Simulation summary

Compound & Space group & Case & Functional & Remark & Result & measured \\
\hline
monoclinic BaScF$_5$(111) surface & #15 & - & r2SCAN & - & E$_{surf}$ 0.30 J/m2 & - \\
rhombohedral RbBiS$_2$ & #160 & - & HSE06 & - & computed energy gap 2.00 eV & RbBiS2 (R-3m): band gap = 1.36 eV (300 K, thermal gap) \\
cubic PtInBi & #216 & - & r2SCAN & - & unscreened Drude plasma energy 5.74 eV; ħω of the lowest plasmon 12.47 eV; −Re(ε)/Im(ε) at a wavelength of 633 nm 0.09; solar absorptivity of the opaque material 37 %; visible light transmission (VLT) through a 10 nm film 20 %; interband ε$_2$ averaged over 800–2500 nm 31 & - \\
MgZn3Hg2S6 & P1 & - & HSE06 & - & mass density 5.067 g/cc; average nearest-neighbor distance 2.392 Å; a-axis length 6.497 Å; unit-cell parameter b 6.883 Å; c-axis length 6.886 Å; average distance from the Mg site to its 4 nearest neighbors 2.442 Å & - \\
SrIr & R-3m & - & r2SCAN+rVV10 & - & net spin moment 0.00 Bohr magnetons per atom & - \\
monoclinic AlSbF$_8$ & #12 & - & r2SCAN & - & net spin moment 0.00 Bohr magnetons per atom & - \\
orthorhombic ordered InSe$_{0.75}$S$_{0.25}$ & #25 & Ge dopant on an In site (GeIn) (site 4 of 4), 1 out of 16 & RS-DDH & doubtful & computed width of the largest electronic gap close to E$_F$ 0.238 eV; cell spin magnetic moment 0.500 μB; largest atomic spin magnetic moment 0.076 μB & - \\
monoclinic Cu$_5$Zn$_2$Ga$_2$(31$\bar{2}$) surface & #12 & Cu$_5$Zn$_2$Ga$_2$-terminated, with Cu$_5$Zn$_2$Ga$_2$ beneath & r2SCAN & - & E$_{surf}$ 1.23 J/m2 & - \\
V2GaC & R3m & - & r2SCAN & - & colour parameter L* 75; a* value -1; CIE b* 1; metric chroma C*$_{ab}$ 2 & - \\
ZnAl5 & Cm & - & r2SCAN & - & imaginary dielectric function ε$_2$ (interband only) at 3 eV 4.1; imaginary dielectric function ε$_2$ (interband only) at 5 eV 0.98 & - \\
NdCo2Cd & No. 51 & - & r2SCAN & - & net spin moment 1.52 Bohr magnetons per atom & - \\
EuMoO4 & I41/a & - & r2SCAN & - & incompressibility 80 GPa & - \\